First-principles data

HSE06+D3(BJ) predicts that C5H9NO3S (P1) (at 1.5 GPa) has a volume of 8.5 Å³ per atom. Experiment gives C5H9NO3S (P1) at ambient pressure a volume of 9.70 Å³/atom (298 K, diffraction).